Within r2SCAN+rVV10, LiRuCl6 (space group C2/m, monoclinic) is found to have an electron effective mass along an axis tilted 2 degrees from [101] of 1.7 m0, a me*[010] of 8.3 m0 and an electron effective mass along an axis tilted 3 degrees from [10−1] of 8.7 m0. In experiments on CsCr(SO4)2 (P-3), the saturation moment per atom is 0.25 μB (powder, 1.8 K, magnetisation against field). CsCr(SO4)2 (space group C2/m, monoclinic) was studied in r2SCAN+U (remark: the magnetic order is undecided), where its spontaneous magnetization equals 0.19 T. Within r²SCAN, Y2Fe2Si2C (space group C2/m, monoclinic) is found to have a slope of ω(P) for the highest-energy phonon of 5.1 cm-1/GPa, a γi of the highest-frequency mode of 0.66, a minimum mode Grüneisen parameter γ_min (ω ≥ 50 cm-1) of 0.66 and a bulk modulus of 107 GPa. AlScZr2 (space group Pmm2) was studied in PBEsol, where its volume equals 20.6 A^3/atom. Within r2SCAN+rVV10, cubic Sr3SnO(110) on top of orthorhombic Cu2SnTe3(010) is found to have a work of separation per unit area of 1.27 J m⁻², a shortest distance across the interface of 2.84 angstrom and a work function difference (Sr3SnO minus Cu2SnTe3) of -2.60 eV. CrMoP2 (space group P-3m1, trigonal) (SL with (m, n) = (3, 3)) was studied in r2SCAN+rVV10, where its N(E) within ~0.4 eV of EF equals 0.509 states/eV per atom. Within HSE06, the sulfur vacancy (V_S) in InPS4 (space group I-4, tetragonal) (remark: further charges may be stable) is found to have a trap level Et − Ev (+2/0) of 0.87 eV, a trap depth Ec − Et (+2/0) of 2.63 eV, a trap level Et − Ev (0/−1) of 2.48 eV, a trap depth Ec − Et (0/−1) of 1.02 eV, a trap level Et − Ev (−1/−2) of 2.56 eV and a trap depth Ec − Et (−1/−2) of 0.94 eV. TiTaFe2Ir2Al2 (space group P-4m2, tetragonal) was studied in r²SCAN, where its electronic density of states N(EF) with SO coupling equals 0.27 per eV per atom and its atomisation energy per atom including spin-orbit effects equals 5.86 eV atom⁻¹. In experiments on Au2Bi (Fd-3m), the density is 15.5 g/cm³ (maldonite). Within r²SCAN, Au2Bi (space group Fd-3m, cubic) is found to have an elastic shear modulus of 23.0 GPa, a Young's modulus of 64.5 GPa, a Poisson coefficient of 0.40, a density ρ of 15.5 g/cm3, a modulus of hydrostatic compression of 111 GPa and a universal anisotropy index A^U of 0.08. Within r2SCAN with spin–orbit coupling, K2Ge4O7 (space group P-3m1, trigonal) is found to have a band gap Eg including spin-orbit coupling (r2SCAN) of 3.69 eV. SrCaZnBi2 (space group Cmc21, orthorhombic) was studied in r²SCAN, where its r2SCAN band gap before spin-orbit correction equals 0.29 eV. Cu6MoO8 (space group Pm-3) (-3.6% uniaxial strain along [110]) was studied in PBEsol+DMFT, where its largest lasting magnetic moment of any d shell in the paramagnetic regime equals 1.832 μB and its largest instantaneous d-electron local moment equals 2.195 μB.